First-principles data

Mn [I-43m]
functional: DFT-r2SCAN
zero point swelling: 0.71 % of volume
volume at 300 K: 14.56 Å³/atom
density at 300 K: 6.26 g/cm³
static bulk modulus: 64 GPa
bulk modulus at 0 K: 63 GPa
bulk modulus at 300 K: 61 GPa
measured: volume 12.21 Å³/atom (298 K, diffraction), density 7.42 g/cm³ (293 K), bulk modulus 131 GPa (powder, X-ray diffraction in a diamond anvil cell to 42 GPa)

Ca$_4$Pu$_3$RuN$_8$ [R-3m]
functional: DFT-r2SCAN
field gradient Vzz (Ru): -7.81 ×10²¹ V/m²
field gradient's asymmetry (Ru): 0.00
quadrupole coupling size (Ru): 86.9 MHz
highest NQR line (Ru): 26.1 MHz

Co-for-Ni substitution at the NiSi/Si interface, NiSi(010) ∥ Si(001), 0.84×10¹⁴ per cm²
functional: DFT-r2SCAN
remark: an idealized interface; this method failed its lab check
segregation energy (from the interior of NiSi): -0.08 eV
shift of the electron barrier (doped less clean): 0.00 eV

ordered Mg$_{0.5}$Zn$_{2.5}$Ga [Immm]
functional: DFT-r2SCAN
nearest neighbours (Zn–Ga): 2.47 Å
nearest neighbours (Mg–Ga): 2.93 Å

Sc$_4$RhIr$_2$Ga [R-3m]
functional: DFT-r2SCAN
interband ε2 (0.5 eV): 77
interband ε2 (0.75 eV): 78
interband ε2 (1 eV): 52
interband ε2 (1.25 eV): 25
interband ε2 (1.5 eV): 15
interband ε2 (2 eV): 8.7

α-GeTe [R3m], $\mathrm{Al_{Ge}}$ defect, in the growth that favours it most
functional: r2SCAN+rVV10 with HSE06 band edges
formation energy with Fermi level at valence band top (charge +1): 0.89 eV
formation energy with Fermi level at valence band top (charge 0): 1.06 eV
formation energy with Fermi level at valence band top (charge -1): 1.45 eV

CoTcCl6 [C2/m]
functional: DFT-HSE06
sizes of the largest moments within atomic spheres (Co): 2.67 μB
sizes of the largest moments within atomic spheres (Tc): 2.12 μB

Ca$_2$Pd$_3$AgSb$_4$ [P-4m2]
functional: DFT-r2SCAN
interband ε2 (3 eV): 10
interband ε2 (5 eV): 7.6

SrGaNbO5 [C2/c], holes
functional: r2SCAN + SOC
Seebeck coefficient at 900 K (doping 1e+18 per cm³): 816 μV/K
Seebeck coefficient at 900 K (doping 1e+19 per cm³): 617 μV/K
Seebeck coefficient at 900 K (doping 1e+20 per cm³): 419 μV/K
Seebeck coefficient at 900 K (doping 1e+21 per cm³): 223 μV/K

zinc-blende BN(110) grown on ScAlO$_3$(001)
functional: r2SCAN+rVV10 with HSE06 band edges
valence offset (film less substrate): 1.06 eV
conduction offset (film less substrate): 0.32 eV

CoPt$_5$Cu$_4$ [P4/mmm]
functional: DFT-r2SCAN
magnetisation: 0.25 T
spin polarisation at Fermi level: -26 %

Co$_2$Ni [Immm]
functional: DFT-r2SCAN
magnetisation: 1.59 T
spin polarisation at Fermi level: -75 %

Au5GaP [P4/mmm]
functional: HSEsol
volume: 17.2 Å³/atom

Ti$_3$Ni [Imm2], $\mathrm{Co_{Ni}}$ defect, 1 in 9
functional: DFT-r2SCAN
density of states within about 0.4 eV of the Fermi level: 1.094 states/eV per atom

KLiPtBr6 [P312]
functional: r2SCAN+rVV10
mean Bader basin volume (K): 22.3 Å³
mean Bader basin volume (Li): 3.7 Å³
mean Bader basin volume (Pt): 16.1 Å³
mean Bader basin volume (Br): 37.3 Å³

AlUTiO$_6$ [P-31c]
functional: DFT-HSE06
theoretical band gap: 3.55 eV